Computed values

Q: What does r2SCAN+rVV10 give for SnY2LaPo2 (space group P-3m1)?
A: The average volume per atom is 32.7 Å³/atom.

Task: estimate the PET-OMAD-S (machine-learned potential) result for xenotime YPO4 (space group I41/amd).
Answer: average volume per atom 11.9 Å³/atom
When it is measured, the volume is 11.87 Å³/atom (diffraction).

Q: What does r2SCAN+rVV10 give for ZrRb2Te2Se (space group Cmc2_1)?
A: The average volume per atom is 40.1 Å³/atom.

Task: estimate the r²SCAN result for LiCaPdGe (space group Pnma).
Answer: average volume per atom 21.3 Å³/atom

Task: estimate the r²SCAN result for LiCo2Mn3O8 (space group C2/m).
Answer: average volume per atom 9.9 Å³/atom

Q: What does Stillinger-Weber (force field) give for HgZn3Se4 (space group P-43m)?
A: The average volume per atom is 24.0 Å³/atom.

Task: estimate the GGA-PBE result for InP.
Answer: average volume per atom 26.3 Å³/atom
In the lab, InP (F-43m) shows a volume of 25.27 Å³/atom (diffraction).

Task: estimate the r2SCAN+rVV10 result for Zn3LaP3 (space group P6_3/mmc).
Answer: average volume per atom 20.2 Å³/atom

Q: What does EAM (force field) give for D022 TaAl3 (space group I4/mmm)?
A: The average volume per atom is 16.8 Å³/atom.
Measurements on it find a volume of 15.75 Å³/atom (293 K, diffraction).

Task: estimate the r²SCAN result for KIO3 (space group P1).
Answer: average volume per atom 17.7 Å³/atom
Experimentally, it has a volume of 17.78 Å³/atom (diffraction).

Task: estimate the r2SCAN+U result for MnLiSbO4 (space group Imma).
Answer: average volume per atom 11.7 Å³/atom

Task: estimate the r²SCAN result for Mg2SrSb2 (space group P-3m1).
Answer: average volume per atom 30.4 Å³/atom
Experiment gives it a volume of 29.96 Å³/atom (diffraction).

Task: estimate the GGA-PBEsol result for rock-salt NaBr (space group Fm-3m).
Answer: average volume per atom 26.1 Å³/atom
Experiment gives NaBr (Fm-3m) a volume of 26.64 Å³/atom (diffraction).

Task: estimate the PET-OMat-S (machine-learned potential) result for AlCuAg2 (space group P3m1).
Answer: average volume per atom 15.8 Å³/atom

Q: What does GGA-PBE give for PaScSr2O6 (space group P2_1/c)?
A: The average volume per atom is 14.8 Å³/atom.

Q: What does r²SCAN give for BeBaSi (space group P-6m2)?
A: The average volume per atom is 24.2 Å³/atom.

Task: estimate the bond-order (force field) result for wurtzite ZnTe (space group P6_3mc) (1.5 GPa).
Answer: average volume per atom 26.8 Å³/atom
In the lab, ZnTe (P63mc) at ambient pressure shows a volume of 27.59 Å³/atom (diffraction).

Task: estimate the r2SCAN+rVV10 result for LiF·2H2O (space group P42/m).
Answer: average volume per atom 8.9 Å³/atom

Q: What does rigid-ion Morse (force field) give for rhombohedral TiBaO3 (remark: doubtful)?
A: The average volume per atom is 12.8 Å³/atom.
Measurements on it find a volume of 12.84 Å³/atom (diffraction).

Q: What does r²SCAN give for K2AuAs (space group P3121)?
A: The average volume per atom is 32.5 Å³/atom.

Task: estimate the r2SCAN+rVV10 result for ZrCs2F6 (space group P-3m1).
Answer: average volume per atom 18.9 Å³/atom
Experiment gives ZrCs2F6 (P-3m1) a volume of 19.81 Å³/atom (diffraction).

Q: What does HSE06+D3 give for Cs2O (space group P-3m1)?
A: The average volume per atom is 31.1 Å³/atom.
When Cs2O (R-3m) is measured, the volume is 33.10 Å³/atom (diffraction).

Task: estimate the r²SCAN result for ceria (CeO2) (space group Fm-3m) (-2% biaxial strain in the (001) plane).
Answer: average volume per atom 13.0 Å³/atom
As measured, unstrained CeO2 (Fm-3m) has a volume of 13.18 Å³/atom (298 K, diffraction).

Task: estimate the HSE06 result for AuBaHSe (space group R3m).
Answer: average volume per atom 32.3 Å³/atom

Q: What does GGA-PBE give for Ni3Cs2Se4 (space group Fmmm)?
A: The average volume per atom is 28.5 Å³/atom.

Task: estimate the GGA-PBE result for β-AlLi (space group Fd-3m) (+2% biaxial strain parallel to (001)).
Answer: average volume per atom 16.3 Å³/atom

Q: What does PET-OMAD-S (machine-learned potential) give for SrP (space group P-62m)?
A: The average volume per atom is 27.5 Å³/atom.
As measured, it has a volume of 28.14 Å³/atom (diffraction).

Q: What does rSCAN give for NbTiN2 (space group P-6m2)?
A: The average volume per atom is 10.3 Å³/atom.

Q: What does r²SCAN give for Co4Na7O12 (space group C2)?
A: The average volume per atom is 10.1 Å³/atom.

Task: estimate the r2SCAN+rVV10 result for Mn2WCs2As4 (space group P4_2/nnm).
Answer: average volume per atom 29.4 Å³/atom

Task: estimate the PET-OMAD-S (machine-learned potential) result for SnPbSSe (space group R3m).
Answer: average volume per atom 26.0 Å³/atom

Q: What does r²SCAN give for RhCo4 (space group I4/m)?
A: The average volume per atom is 11.6 Å³/atom.